{"compound": "TiW2Si2C5", "space_group": "#160", "method": "r2SCAN", "atomic volume [A^3/atom]": 11.9}
{"compound": "Mg14MnTiO16", "space_group": "Pmmm", "method": "r2SCAN+U shifted to the HSE06 gap", "refractive index n along [100] at λ = 589 nm": 1.82, "refractive index along the b axis at 589 nm": 1.87, "RI at 589 nm (along c)": 1.79}
{"compound": "FeRuZrSc", "space_group": "#216", "system": "-2.25% biaxial strain in the (001) plane", "method": "PBEsol", "remark": "without LO-TO splitting", "highest-frequency Γ mode without LO–TO splitting [cm^-1]": 282}
{"compound": "AlCd2AgTe4", "space_group": "#121", "method": "HSE06 with spin–orbit coupling", "intrinsic thermopower at 900 K with a scattering rate proportional to the density of states [μV K⁻¹]": -896}
{"compound": "GaZn4Y5", "space_group": "#123", "method": "r2SCAN", "yttrium 4d occupation number per atom": 2.4, "occupied Y 4d band center relative to the Fermi level [eV]": -1.78, "zinc 3d occupation number per atom": 9.9, "occupied Zn 3d band center relative to the Fermi level [eV]": -7.19, "gallium 4s occupation number per atom": 1.2, "occupied Ga 4s band center relative to the Fermi level [eV]": -6.33}
{"compound": "yellow TlI(010) grown on cubic Ge(111)", "method": "r2SCAN+rVV10", "work of separation (WoS) [J m⁻²]": 0.570, "shortest nearest-neighbor distance across the interface [Å]": 2.71, "interface dipole (ID) [eV]": -0.845}
{"compound": "LaCuMg2Se4", "space_group": "Cmcm", "method": "r2SCAN", "⟨V_Bader⟩(La) [Å^3]": 21.8, "⟨V_Bader⟩(Cu) [Å^3]": 13.5, "⟨V_Bader⟩(Mg) [Å^3]": 6.2, "⟨V_Bader⟩(Se) [Å^3]": 32.3}
{"compound": "Sn4Rh6B", "space_group": "#194", "method": "r2SCAN", "atomic volume [A^3/atom]": 17.1, "expt.": "volume = 16.88 Å³/atom (diffraction)"}
{"compound": "PdTiHf", "space_group": "#129", "method": "MACE-MPA-0 (machine-learned potential)", "wavenumber of the lowest-lying optical phonon at the Brillouin zone centre (negative if imaginary) [cm^-1]": 67.42}
{"compound": "I4/mmm In(101) on C2/m NiPS3(001)", "method": "r2SCAN+rVV10", "shortest nearest-neighbor distance across the interface [Å]": 3.28, "interface dipole (ID) [eV]": -0.80}
{"compound": "ZnPt3Sr2", "space_group": "#194", "method": "r2SCAN", "ρλ along the worst axis [×10⁻¹⁶ Ω m²]": 20.6}
{"compound": "titanite-type CaGe2O5", "space_group": "#15", "method": "r2SCAN", "hole eff. mass (directional harmonic avg.) [m_0]": 2.658}